Net moment: theory against experiment

EuPtGe3 (I4mm): calculated: PBEsol+SOC 1.335 μB/atom; DFT-PBE 0 μB/atom; DFT-r2SCAN 0 μB/atom | lab: 1.3 μB (saturation moment per atom, BaNiSn3-type tetragonal, single crystal, in a saturating field, 1.85 K, magnetisation)
olivine-type NaGdGeO4: calculated: DFT-r2SCAN 0 μB/atom; PBE+U 1 μB/atom | lab: 1.01 μB (saturation moment per atom, polycrystal, in a saturating field, 0.4 K, saturation magnetisation in fields up to 7 T)
Heusler Mn2VGa (Fm-3m): calculated: PBE0 1.262 μB/atom; DFT-PBE 0.492 μB/atom; DFT-r2SCAN 1.11 μB/atom | lab: 0.47 μB/atom (at 5 K, on a polycrystal); 0.45 μB (saturation moment per atom, polycrystal, 5 K, SQUID VSM magnetisation)
UCoGe (Pnma): calculated: PBEsol+SOC 0.308 μB/atom; DFT-r2SCAN 0.38 μB/atom; DFT-PBEsol 0.385 μB/atom | lab: 0.016 μB (saturation moment per atom, orthorhombic TiNiSi type, single crystal, 0 K, magnetization versus temperature); 0.017 μB (saturation moment per atom)